MACE-MPA-0 (machine-learned potential) predicts that Sc5HfN4 [C2/m, no. 12] has a cell volume per atom of 14.1 Å3/atom. Measurements on unstrained InP (phase not stated) find a band gap of 1.35 eV (direct, approximate). optB86b-vdW gives rocksalt InP (-2.25% uniaxial deformation along [111]) a calculated band gap Eg of 0.00 eV. r2SCAN with HSE06 band edges predicts that substitutional Dy on the Bi site (Dy_{Bi}) in AgBiS2 [R-3m, no. 166] (in the growth limit that most favours this defect) has a formation energy with the Fermi level at midgap of 0.22 eV. HSE06 gives PbN2Cl2 [C2/m, no. 12] a calculated band gap Eg of 3.99 eV. r2SCAN+rVV10 shifted to the HSE06 gap gives C19H13N [C2/c, no. 15] a principal index of refraction at λ = 589 nm with vibration direction 20° from c of 1.69, a refractive index along the b axis at 589 nm of 2.26 and a n (λ = 589 nm, E at 33° to a) of 2.42. r²SCAN predicts that HgPaF6 [Fm-3m, no. 225] has a me* of 34.00 mₑ. r2SCAN+rVV10 predicts that Ti13W2O32 [C2, no. 5] has a formation enthalpy of -3.17 eV atom⁻¹. r2SCAN+rVV10 and r2SCAN gives K3BiAs6Se12 [P-3] a mean LO phonon frequency ωLO of 18 meV. r2SCAN + SOC gives V4FeGaC2 [P-6m2] a Fe orbital magnetic moment (spin quantization axis along a) of 0.065 Bohr magnetons. r²SCAN gives ZrFe4P12 [Im-3, no. 204] an EFG tensor eigenvalue Vzz for Zr of 0.00 ×10²¹ V/m², an EFG tensor eigenvalue Vzz for Fe of 4.10 ×10²¹ V/m², a Fe-site field-gradient asymmetry parameter of 0.00, an EFG tensor eigenvalue Vzz for P of -6.07 ×10²¹ V/m² and a P-site field-gradient asymmetry parameter of 0.62. r2SCAN+rVV10 predicts that Ag2HgSnTe3S [Cm, no. 8] has a valence-band hole effective mass at an angle of 11° to the reciprocal axis a* of 0.24 mₑ, a hole effective mass at 11 degrees from the crystallographic c direction of 0.93 mₑ and a hole eff. mass (b direction) of 1.5 mₑ. HSE06 predicts that BaVAsO6 [P-31c, no. 163] has a formation enthalpy of -2.22 eV atom⁻¹. r²SCAN gives Sr3Ga3SbSi2O14 [P321, no. 150] an αV/3 at 1000 K of 8.0 ppm/°C and an αV/3 at 1300 K of 8.1 ppm/°C. r²SCAN predicts that ScMgZn3 [Cmcm, no. 63] has a scandium 3d occupation number per atom of 2.3, a Sc 3d-band center vs. EF (occupied states) of -1.69 eV, a zinc 3d occupation number per atom of 10 and a Zn 3d-band center vs. EF (occupied states) of -7.48 eV. r²SCAN gives MnFe [Pmmn] a shear elastic modulus of 81 GPa and an elastic modulus (E) of 198 GPa. r2SCAN+rVV10 predicts that hexagonal Mn5Ge3(10-10)/tetragonal Hf3Si2(110) has an interface separation energy of 3.60 J/m2, a shortest distance across the interface of 2.61 Å and a contact potential of 0.682 eV. r2SCAN+U gives CuHgF4 [I4/mcm, no. 140] a largest sphere-integrated spin magnetic moment of 0.79 Bohr magnetons and a stabilization energy of the best altermagnetic state over the best competing magnetic state of -1.1 meV per magnetic atom. HSE06 predicts that Ba3Ga3TaSi2O14 [P321] has a calculated minimum vertical gap between the valence and conduction bands of 5.74 eV. r²SCAN predicts that Co2PdAl3 [P4/mmm, no. 123] has a net magnetization of 0.00 μB per atom. r2SCAN+rVV10 predicts that hexagonal Cr2AlC(10-10)/tetragonal AlGaAs2(100) [zincblende (110)] has a shortest distance across the interface of 2.45 Å and a dipole potential step across the interface of 0.15 eV. r²SCAN predicts that RbTlGe2Cl6 [R3, no. 146] (remark: doubtful: it relaxed to a cell whose proportions differ from the given one's by over 8%) has a total (electronic + ionic) dielectric constant of 10.0. GGA-PBEsol gives HfNbN2 [Fd-3m, no. 227] a cell volume per atom of 11.0 Å3/atom. HSE06 predicts that In2Ga2Hf5O16 [C2/m, no. 12] has a calculated band gap Eg of 5.00 eV. r²SCAN gives Y4MgS7 [Cm, no. 8] (calculated at 300 K) a volumetric specific heat at constant volume of 1.72 MJ/(m³ K) and a cubic anharmonic force as a percentage of the harmonic force at classical thermal displacements of 18. HSE06 gives an In substitutional neighboring an As substitutional (In_{Ge}–As_{Ge}) in Ge a binding energy of the complex for As_{Ge}^+ + In_{Ge}^- → (As_{Ge}–In_{Ge})^0 (energy cost of separating the pair) of 0.62 eV. HSE06 predicts that Co in place of Ni at the interface of NiSi(001) on Si(001) (1.12×10¹⁴ per cm²) (remark: an idealized interface; the same calculation in r2SCAN failed its lab check) has an electron barrier height of 0.86 eV and a Schottky barrier height to p-type material, φBp of 0.29 eV. GGA-PBEsol gives Sr2MnO2F2 [I4/mmm, no. 139] (remark: not the ground state; doubtful: the run may have ended in a false, metastable or unconverged electronic or spin state) a net magnetization of 0.47 μB per atom. r2SCAN+rVV10 predicts that C23H28N2O5 [C2, no. 5] has an elastic stiffness constant C46 of 1.7 GPa. r2SCAN with HSE06 band edges gives C on O's site in InO [I4/mmm] a (3+/2+) thermodynamic transition level above the valence band edge of 0.05 eV and a (3+/2+) thermodynamic transition level below the conduction band edge of 1.58 eV. r²SCAN predicts that LaNiPdSn2 [P4/nmm, no. 129] has an unscreened intraband plasma energy of 4.47 eV, a lowest principal unscreened plasma frequency of 3.88 eV, a lowest plasmon excitation energy of 13.07 eV, a −Re(ε)/Im(ε) at a wavelength of 633 nm of 0.20, a solar absorptivity of the opaque material of 44 % and a T_vis of a 10 nm film of 37 %. r2SCAN+rVV10 with HSE06 band edges gives P63/mmc MoTe2(0001) on F-43m ZnTe(110) a valence-band offset (MoTe2 minus ZnTe) of 0.330 eV and a conduction-band offset (MoTe2 minus ZnTe) of -0.495 eV. Experimentally, Fe2O3 (R-3c) has an electronic permittivity of 6.7 (single crystal, along c, infrared reflectivity). r2SCAN+U with independent particles and r2SCAN+U's gap predicts that hematite (Fe2O3) (gap: own, wavelength: 310, thickness: 200) has a variation of the optical absorption onset with polarisation of 0.01 eV, an absorption coefficient at 310 nm of 54.79 per μm, a photovoltaic efficiency limit for an absorber thickness of 200 nm of 12.0 % and an ε∞ (IPA) of 6.39.